With PBEsol, we obtain for InNbO4 (P2/c) an isotropic shear modulus of 64.1 GPa, an isotropic Young's modulus of 171 GPa, an isotropic Poisson's ratio of 0.336, an elastic constant C11 of 253 GPa, an elastic constant C12 of 147 GPa and an elastic constant C13 of 146 GPa. With BLYP, we obtain for rock-salt BaSe an isotropic shear modulus of 20.2 GPa, an isotropic Young's modulus of 50.1 GPa, an isotropic Poisson's ratio of 0.242, an elastic constant C11 of 69.2 GPa, an elastic constant C12 of 14.0 GPa and an elastic constant C13 of 14.0 GPa. Calculations on Cs2 O12 Te1 W3 (P63, #173) with optB86b-vdW yield an isotropic shear modulus of 32.7 GPa, an isotropic Young's modulus of 82.7 GPa, an isotropic Poisson's ratio of 0.266, an elastic constant C11 of 161 GPa, an elastic constant C12 of 61.1 GPa and an elastic constant C13 of 31.3 GPa. With r²SCAN+D4, we obtain for rock-salt TiN (Fm-3m, #225) an isotropic shear modulus of 208 GPa, an isotropic Young's modulus of 507 GPa, an isotropic Poisson's ratio of 0.220, an elastic constant C11 of 637 GPa, an elastic constant C12 of 133 GPa and an elastic constant C13 of 133 GPa. Measurements on TiN (Fm-3m) find a shear modulus of 192 GPa (cubic), a Young's modulus of 350 GPa, a Poisson's ratio of 0.25, a C11 of 631 GPa (cubic) and a C12 of 165 GPa (cubic). Calculations on spinel Sn3N4 with RPBE yield an isotropic shear modulus of 90.1 GPa, an isotropic Young's modulus of 225 GPa, an isotropic Poisson's ratio of 0.247, an elastic constant C11 of 227 GPa, an elastic constant C12 of 109 GPa and an elastic constant C13 of 109 GPa. Experimentally, it has a shear modulus of 64 GPa (γ, spinel, nanoindentation). Calculations on PbBrF (P4/nmm) with rev-vdW-DF2 yield an isotropic shear modulus of 18.0 GPa, an isotropic Young's modulus of 47.8 GPa, an isotropic Poisson's ratio of 0.323, an elastic constant C11 of 76.1 GPa, an elastic constant C12 of 40.5 GPa and an elastic constant C13 of 36.7 GPa. With B3LYP, we obtain for cubic BaF2 (Fm-3m) an isotropic shear modulus of 25.1 GPa, an isotropic Young's modulus of 65.3 GPa, an isotropic Poisson's ratio of 0.302, an elastic constant C11 of 89.3 GPa, an elastic constant C12 of 38.0 GPa and an elastic constant C13 of 38.0 GPa. In experiments on it, the shear modulus is 25.5 GPa, the Young's modulus is 65 GPa (cubic, 293 K, polycrystal average from single-crystal data), the Poisson's ratio is 0.309 (fluorite, 298 K, Hill average, pulse superposition), the C11 is 89.1 GPa (single crystal, 300 K, adiabatic) and the C12 is 41 GPa (293 K). With rVV10, we obtain for half-Heusler GdPdBi an isotropic shear modulus of 32.3 GPa, an isotropic Young's modulus of 84.4 GPa, an isotropic Poisson's ratio of 0.309, an elastic constant C11 of 116 GPa, an elastic constant C12 of 52.5 GPa and an elastic constant C13 of 52.5 GPa. Measurements on GdPdBi (F-43m) find a Young's modulus of 102 GPa (half-Heusler, polycrystal, PEM). Calculations on Ag1 Ge1 Yb1 (P-62m, #189) with vdW-DF2 yield an isotropic shear modulus of 13.9 GPa, an isotropic Young's modulus of 37.9 GPa, an isotropic Poisson's ratio of 0.359, an elastic constant C11 of 61.3 GPa, an elastic constant C12 of 27.0 GPa and an elastic constant C13 of 46.7 GPa. In experiments on it, the C11 is 61.8 GPa (hexagonal, single crystal, 4.2 K, zero field, ultrasonic phase comparison). With BEEF-vdW, we obtain for rock-salt VN an isotropic shear modulus of 145 GPa, an isotropic Young's modulus of 369 GPa, an isotropic Poisson's ratio of 0.273, an elastic constant C11 of 527 GPa, an elastic constant C12 of 142 GPa and an elastic constant C13 of 142 GPa. Measurements on it find a shear modulus of 159 GPa (isotropic average) and a Young's modulus of 380 GPa (cubic, 298 K). Measurements on VN (Fm-3m) find a Poisson's ratio of 0.256 (film, VRH average of measured elastic constants) and a C12 of 135 GPa (film, line-focus acoustic microscopy). Measurements on VN (cubic, Fm-3m) find a C11 of 530 GPa (epitaxial single-crystal film on MgO(001), 1.2 um thick, SAW velocity directional variation). With r²SCAN0, we obtain for diaspore (AlO(OH)) (Pnma) an isotropic shear modulus of 127 GPa, an isotropic Young's modulus of 302 GPa, an isotropic Poisson's ratio of 0.189, an elastic constant C11 of 361 GPa, an elastic constant C12 of 101 GPa and an elastic constant C13 of 73.6 GPa. Measurements on it find a shear modulus of 117.2 GPa (by Brillouin spectroscopy, on a single crystal). Calculations on Cu3SbSe4 (I-42m) with HSE06+D3 yield an isotropic shear modulus of 26.6 GPa, an isotropic Young's modulus of 71.0 GPa, an isotropic Poisson's ratio of 0.333, an elastic constant C11 of 90.6 GPa, an elastic constant C12 of 61.0 GPa and an elastic constant C13 of 59.9 GPa. As measured, it has a shear modulus of 19 GPa (298 K), a Young's modulus of 53 GPa (298 K) and a Poisson's ratio of 0.3 (polycrystal, 96.6% dense, 295 K, from measured sound velocities). With vdW-DF3-opt2, we obtain for skutterudite RhAs3 an isotropic shear modulus of 75.1 GPa, an isotropic Young's modulus of 187 GPa, an isotropic Poisson's ratio of 0.243, an elastic constant C11 of 230 GPa, an elastic constant C12 of 66.4 GPa and an elastic constant C13 of 66.4 GPa. With LDA, we obtain for scheelite-type BaWO4 (I41/a, #88) an isotropic shear modulus of 26.5 GPa, an isotropic Young's modulus of 70.7 GPa, an isotropic Poisson's ratio of 0.335, an elastic constant C11 of 109 GPa, an elastic constant C12 of 73.1 GPa and an elastic constant C13 of 50.5 GPa. Calculations on B4 Tb1 (P4/mbm, #127) with r²SCAN+D4 yield an isotropic shear modulus of 157 GPa, an isotropic Young's modulus of 369 GPa, an isotropic Poisson's ratio of 0.175, an elastic constant C11 of 474 GPa, an elastic constant C12 of 76.5 GPa and an elastic constant C13 of 34.7 GPa. Calculations on hcp Er with MS2 yield an isotropic shear modulus of 32.0 GPa, an isotropic Young's modulus of 78.2 GPa, an isotropic Poisson's ratio of 0.220, an elastic constant C11 of 88.2 GPa, an elastic constant C12 of 24.5 GPa and an elastic constant C13 of 24.7 GPa. Measurements on it find a shear modulus of 29.6 GPa (hcp), a Young's modulus of 69.9 GPa (hcp, 298 K), a Poisson's ratio of 0.25 (hcp), a C11 of 83.67 GPa (hcp, 300 K), a C12 of 29.26 GPa (hcp, 300 K, adiabatic) and a C13 of 22.22 GPa (hcp, 300 K).